formula  space group  system  functional  remark  result  experimental value
Be(OH)₂  C2  -  HSE06  -  theoretical energy gap 7.2 eV  -
VFe  Pm-3m  -  GGA-PBE  -  largest atomic magnetic moment 1.16 μB; saturation magnetisation μ_0M_s 0.39 T; magnitude of the spin polarization at the Fermi level 64 %; min(E_non-FM) − EFM 13.2 meV per magnetic atom  ordered moment = 1.14 μB (CsCl type, ordered, for Fe, approximate, derived from sublattice moments of 80% ordered sample), saturation moment per atom = 0.41 μB (saturation magnetisation)
Rb₃VO₈  I-42m  -  GGA-PBEsol  without LO-TO splitting  highest phonon wavenumber at q = 0 (without LO–TO splitting) 958 1/cm  -
K₃SbS₄  I-43m  spin-unpolarized  GGA-PBE  -  calculated density 2.51 g/cc; cohesion energy 3.09 eV/atom  -
wurtzite InAs  -  -  GGA-PBEsol  -  calculated density 5.578 g/cc; mean nearest-neighbour (NN) spacing 2.635 Å; cell parameter a 4.298 Å; c-axis length 7.062 Å; avg. NN distance at the As site (4 neighbors) 2.637 Å  a = 4.274 Å (wurtzite); InAs (F-43m): density = 5.68 g/cm³ (300 K)
delafossite CuGaO₂  -  under 15 GPa pressure  GGA-PBEsol  -  bulk modulus B 230 GPa  CuGaO2 (delafossite, R-3m) at ambient pressure: bulk modulus = 202 GPa (powder)
LuFe₄P₁₂  Im-3  -  r²SCAN  -  enthalpy of formation -0.5 eV/atom  -
rutile SnO₂  P4₂/mnm  initial symmetry Pnnm  GGA-PBEsol  -  lowest optical phonon frequency at Γ (imaginary shown as negative) 103.0 1/cm; lattice thermal conductivity (κxx + κyy + κzz)/3 at 300 K 38.48 W/m-K; lattice contribution to the thermal conductivity normal to the c axis at 300 K 32.24 W/m-K; phonon thermal conductivity along the c-axis at 300 K 50.98 W/m-K; direction-averaged lattice contribution to the thermal conductivity at 300 K with every element isotopically pure 40.58 W/m-K  thermal conductivity = 0.302 W/(cm K) (ceramic, 310.5 K, 98 wt% SnO2, bulk density 6.56 g/cm3), thermal conductivity = 55 W/(m K) (rutile, in the basal plane), thermal conductivity = 98 W/(m K) (along c, 300 K)
α-Ta₂C  -  under 6 GPa pressure  GGA-PBEsol  -  N(E) within ~0.2 eV of EF 0.238 states/eV per atom; shear modulus (VRH average) 158.1 GPa; E_VRH 403.1 GPa; elastic modulus C11 529.3 GPa; elastic modulus C12 187.4 GPa; elastic modulus C13 170.5 GPa  -
UCo2  Fd-3m  -  r²SCAN  -  total magnetic moment per atom 0.3 Bohr magnetons per atom  -
MgSnSiO₅  Amm2  uniaxial strain ε = +2.4% along [001]  GGA-PBEsol  -  hole effective mass (harmonic mean over directions) 2.803 m₀  -
ScTaS₄  P2/m  -  r²SCAN  -  ε_inf 10.87  -
Si7C  P-1  N substituting for C, 1 in 4  r2SCAN+rVV10  -  substitution energy E_sub -0.8 eV  -
CrSiTe3  R-3  sheet, 2 layers  rev-vdW-DF2  -  energy of cleavage 0.3 J m⁻²  -
LuPO4  P6422  -  GGA-PBE  -  calculated density 5.32 g/cc; formation energy with respect to competing phases 45 meV/atom; cohesion energy 6.27 eV/atom  LuPO4 (I41/amd): density = 6.53 g/cm³
rhombohedral Sb  -  ε_biax = +2% in the (10-10) plane  r²SCAN  -  E(ε) − E(0) 4.495 meV/atom; avg. in-plane stress (+ = tension) 1.087 GPa  -
Ruddlesden-Popper Sr₃Mn₂O₇  -  -  GGA-PBE  -  modulus of rigidity 82.3 GPa; tensile modulus 206 GPa  -
ordered In₀.₅Al₀.₅P  P3m1  ε_biax = -0.8% in the (0001) plane  PBE+SOC  -  effective mass of electrons 0.38 m₀  -
wurtzite Si₀.₅Ge₀.₅  P6₃mc  -  HSE06  -  theoretical energy gap 1.0 eV  Si0.5Ge0.5 (alloy, amorphous): optical gap = 1.45 eV (film, hydrogenated a-Si,Ge:H, about 50 at.% Ge, glow discharge, Tauc plot)
cubic Li₂S  -  uniaxial strain ε = -2% along [111]  PET-OMAD-S (machine-learned potential)  -  E(ε) − E(0) 1.465 meV/atom; σ (uniaxial, tension positive) -1.587 GPa  -
ordered Mg₀.₅Cd₀.₅Se  R3m  with the lattice vectors of MgZnSe₂  GGA-PBE  -  lowest optical phonon frequency at Γ (imaginary shown as negative) 24.98 1/cm  -
LaTiOsO6  C2/m  -  a learned potential, on a structure that the potential relaxed and DFT didn't  -  volume of the MLFF-optimized structure without DFT optimization 12.82 Å^3/atom; MLFF formation energy E_form of the MLFF-optimised structure without DFT re-optimisation -2.562 eV/atom; MLIP energy above competing phases (MLIP-relaxed structure, no DFT relaxation) 39 meV/atom  -
CuZnO₂  P3m1  N(O) (site 2 of 6), substitution level 1/18  SevenNet-l3i5 (machine-learned potential)  -  substitution energy E_sub 3.7 eV  -
TiTaRu₂  P4/mmm  -  GGA-PBEsol  -  bulk modulus B 252 GPa  -
UIrPtAlSi  P4/nmm  -  r²SCAN  -  min(E_non-FM) − EFM -36 meV per magnetic atom  -
TlGaS₂  -  sheet  PBEsol+D3(BJ)  -  theoretical minimum vertical band gap 1.230 eV  -
Rb₂TeO₃  C2/m  -  HSE06  -  theoretical Eg (direct) 4.92 eV  -
RbLi3I4  Pm-3m  -  rev-vdW-DF2  -  hole effective mass (harmonic mean over directions) 0.745 m₀  -
HfSnS₄  P-3m1  neutral V(Hf), 24 atoms per supercell  rev-vdW-DF2  doubtful: the moment doesn't fit the electron count, so bands are partly filled on this k-mesh  total spin moment ms of the cell 1.438 μB; largest on-site spin moment 0.153 μB  -
VW₂NbS₈  Pmm2  -  PBE+D3(BJ)  doubtful  largest on-site spin moment 0.796 μB  -
MgAu₂  Cmcm  -  r²SCAN  -  integrated solar absorptance A_sol of an optically flat surface 22 %; quasi-static Q_LSPR (−ε1/ε2) at 633 nm 1.49; power reflection coefficient at 633 nm 79 %; light transmittance τv of a layer of thickness 10 nm under daylight illumination 33 %  -
HfZrTiN₃  I4mm  -  r²SCAN  -  N(E) within ~0.2 eV of EF 0.338 states/eV per atom  -